Computed values

Q: What does DFT-HSE06 give for InNiPdSn2 in P3m1 (on the lattice of PdAuNiSn2)?
A: The lowest optical phonon at the zone centre (negative if imaginary) is 76.44 cm⁻¹.

Q: What does optPBE-vdW give for S5SeW2Zr in Cm?
A: The lowest optical phonon at the zone centre (negative if imaginary) is 52.13 cm⁻¹.

Q: What does DFT-r2SCAN give for CsCuF6Fr2 in Fm-3m (on the lattice of Fr2CsAgF6)?
A: The lowest optical phonon at the zone centre (negative if imaginary) is 26.24 cm⁻¹.

Task: estimate the SevenNet-l3i5 (machine-learned potential) result for AuHfNbTi in P4mm (remark: doubtful: it relaxed to a cell whose proportions differ from the given one's by over 8%).
Answer: lowest optical phonon at the zone centre (negative if imaginary) 70.28 cm⁻¹

Task: estimate the DFT-r2SCAN result for AlIn5Ni2Rh4 in I4/mmm (on the lattice of Co4Ni2AlIn5).
Answer: lowest optical phonon at the zone centre (negative if imaginary) 96.84 cm⁻¹

Task: estimate the DFT-PBEsol result for CsO3RbSn2 in R-3m.
Answer: lowest optical phonon at the zone centre (negative if imaginary) 45.05 cm⁻¹

Task: estimate the DFT-PBEsol result for BaN2Si in I-42d.
Answer: lowest optical phonon at the zone centre (negative if imaginary) 82.76 cm⁻¹, mean electronic relative permittivity 6.186, long-wavelength refractive index (mean over directions) 2.487 and birefringence (extraordinary less ordinary index) -0.112

Q: What does PET-MAD-S 1.6 (machine-learned potential) give for AsBaCdH in P4/nmm?
A: The lowest optical phonon at the zone centre (negative if imaginary) is 58.01 cm⁻¹.

Task: estimate the DFT-PBEsol result for ZnTaN2 in P4/mmm.
Answer: lowest optical phonon at the zone centre (negative if imaginary) 107.3 cm⁻¹

Task: estimate the rVV10 result for ISbTe in P3m1.
Answer: lowest optical phonon at the zone centre (negative if imaginary) 61.83 cm⁻¹, mean lattice thermal conductivity at 300 K 2.019 W/(m K), lattice thermal conductivity across the c axis at 300 K 2.566 W/(m K) and mean lattice thermal conductivity at 300 K with a single isotope of each element 2.028 W/(m K)

Task: estimate the PET-MAD-S 1.6 (machine-learned potential) result for NaRa2O6I in Fm-3m.
Answer: lowest optical phonon at the zone centre (negative if imaginary) 89.15 cm⁻¹

Q: What does DFT-PBEsol give for BiF6KNaRb in F-43m?
A: The lowest optical phonon at the zone centre (negative if imaginary) is -93.06 cm⁻¹, the mean electronic relative permittivity is 2.289, the long-wavelength refractive index (mean over directions) is 1.513 and the birefringence (extraordinary less ordinary index) is 0.000.

Task: estimate the DFT-HSE06 result for Cs2RbTlCl4 in I4/mmm.
Answer: lowest optical phonon at the zone centre (negative if imaginary) -50.15 cm⁻¹

Task: estimate the DFT-PBEsol result for Ba4Hg in I4/m.
Answer: lowest optical phonon at the zone centre (negative if imaginary) 45.27 cm⁻¹

Task: estimate the DFT-r2SCAN result for In3Rh2 in P-3m1 (-2.4% uniaxial strain along [0001]).
Answer: lowest optical phonon at the zone centre (negative if imaginary) 103.5 cm⁻¹

Task: estimate the DFT-r2SCAN result for AsLuOZn in P4/nmm.
Answer: lowest optical phonon at the zone centre (negative if imaginary) 38.66 cm⁻¹, mean lattice thermal conductivity at 300 K 4.983 W/(m K), lattice thermal conductivity across the c axis at 300 K 6.282 W/(m K) and mean lattice thermal conductivity at 300 K with a single isotope of each element 5.006 W/(m K)

Q: What does optPBE-vdW give for Hg3ZnSe3Te in Pm?
A: The lowest optical phonon at the zone centre (negative if imaginary) is 12.61 cm⁻¹.

Task: estimate the DFT-HSE06 result for GeSc3Te2 in Immm.
Answer: lowest optical phonon at the zone centre (negative if imaginary) 73.03 cm⁻¹

Q: What does DFT-PBEsol give for Mg4GaNbO8 in F-43m?
A: The lowest optical phonon at the zone centre (negative if imaginary) is 154.5 cm⁻¹, the mean electronic relative permittivity is 3.620, the mean lattice thermal conductivity at 300 K is 13.99 W/(m K), the mean lattice thermal conductivity at 300 K with a single isotope of each element is 14.12 W/(m K), the long-wavelength refractive index (mean over directions) is 1.903 and the birefringence (extraordinary less ordinary index) is 0.000.

Q: What does PET-OMat-S (machine-learned potential) give for GaHf2Ni4Zn in P-3m1?
A: The lowest optical phonon at the zone centre (negative if imaginary) is 93.01 cm⁻¹.

Task: estimate the r2SCAN+D3(BJ)-ATM result for CsLaO8S2 in P-3m1.
Answer: lowest optical phonon at the zone centre (negative if imaginary) -54.55 cm⁻¹, mean electronic relative permittivity 2.357, long-wavelength refractive index (mean over directions) 1.535 and birefringence (extraordinary less ordinary index) -0.018

Q: What does r2SCAN+D4 give for CaF2 in Fm-3m (-2% uniaxial strain along [110])?
A: The lowest optical phonon at the zone centre (negative if imaginary) is 256.2 cm⁻¹, the mean electronic relative permittivity is 2.200 and the long-wavelength refractive index (mean over directions) is 1.483.
In experiments on unstrained CaF2 (Fm-3m), the electronic permittivity is 2.05 and the refractive index is 1.434 (at 589 nm).

Q: What does DFT-PBEsol give for MnCoNiTl in F-43m (on the lattice of MnCoNiSn)?
A: The lowest optical phonon at the zone centre (negative if imaginary) is 185.3 cm⁻¹.

Task: estimate the PET-OMAD-S (machine-learned potential) result for MgRu4Zr in F-43m (+1% biaxial strain in the (001) plane).
Answer: lowest optical phonon at the zone centre (negative if imaginary) 26.58 cm⁻¹

Task: estimate the DFT-PBEsol result for ferroelectric lithium metaniobate (-1% biaxial strain in the (11-20) plane).
Answer: lowest optical phonon at the zone centre (negative if imaginary) 148.3 cm⁻¹

Task: estimate the DFT-HSE06 result for O6PtSrW in P312.
Answer: lowest optical phonon at the zone centre (negative if imaginary) 100.1 cm⁻¹

Task: estimate the DFT-r2SCAN result for Sn5S2Te3 in Cm (-2% biaxial strain in the (001) plane).
Answer: lowest optical phonon at the zone centre (negative if imaginary) 34.65 cm⁻¹

Task: estimate the AM05 result for PdSnTe in F-43m.
Answer: lowest optical phonon at the zone centre (negative if imaginary) 117.6 cm⁻¹

Q: What does PET-OMat-S+D3(BJ) (machine-learned potential) give for InS3Sb in Cmc21 (-1.2% uniaxial strain along [010])?
A: The lowest optical phonon at the zone centre (negative if imaginary) is 37.43 cm⁻¹.

Q: What does DFT-PBEsol give for Mg3Zn2 in P-3m1?
A: The lowest optical phonon at the zone centre (negative if imaginary) is 109.3 cm⁻¹, the resistivity from phonons at 300 K (in the basal plane) is 7.688 μΩ cm, the resistivity from phonons at 300 K (along c) is 11.43 μΩ cm, the electron-phonon coupling constant λ is 0.237 and the electrons' mean free path at 300 K is 20.49 nm.

Q: What does DFT-PBEsol give for AsFSrZn in P4/nmm?
A: The lowest optical phonon at the zone centre (negative if imaginary) is 74.43 cm⁻¹, the mean lattice thermal conductivity at 300 K is 3.966 W/(m K), the lattice thermal conductivity across the c axis at 300 K is 4.508 W/(m K), the lattice thermal conductivity along the c axis at 300 K is 2.883 W/(m K) and the mean lattice thermal conductivity at 300 K with a single isotope of each element is 3.988 W/(m K).

Q: What does DFT-PBEsol give for Mn2FeSi in P4/mmm (on the lattice of Mn2FeZn)?
A: The lowest optical phonon at the zone centre (negative if imaginary) is 129.7 cm⁻¹.